{"formula": "tetragonal SnGeSi₄", "sg": "I-4m2, #119", "xc": "DFT-LDA", "remark": "doubtful: the gap is so narrow that the bands may be inverted", "hole effective mass (harmonic mean over directions) [mₑ]": 0.166}
{"formula": "β-brass (CuZn)", "sg": "Pm-3m", "case": "+2% biaxial strain in the (111) plane", "xc": "MACE-MPA-0 (machine-learned potential)", "average volume per atom [Å³ per atom]": 13.4, "experiment": "unstrained CuZn (Pm-3m): volume 12.77 Å³/atom (diffraction)"}
{"formula": "cubic AuGaSn", "sg": "P2₁3, #198", "xc": "r2SCAN+rVV10", "crystallographic density Dx [g/cm3]": 9.57, "E_compound − E_competing phases [meV atom⁻¹]": 104, "cohesive energy [eV atom⁻¹]": 3.49, "total DOS at the Fermi energy [per eV per atom]": 0.47}
{"formula": "orthorhombic cobalt monoboride", "sg": "Pnma, #62", "case": "compare: elements", "xc": "DFT (PBE)", "DFT-PBE atomic volume [Å³ per atom]": 7.74, "formation energy ΔEf at the Perdew–Burke–Ernzerhof level [eV atom⁻¹]": -0.399, "experiment": "volume 7.86 Å³/atom (diffraction)"}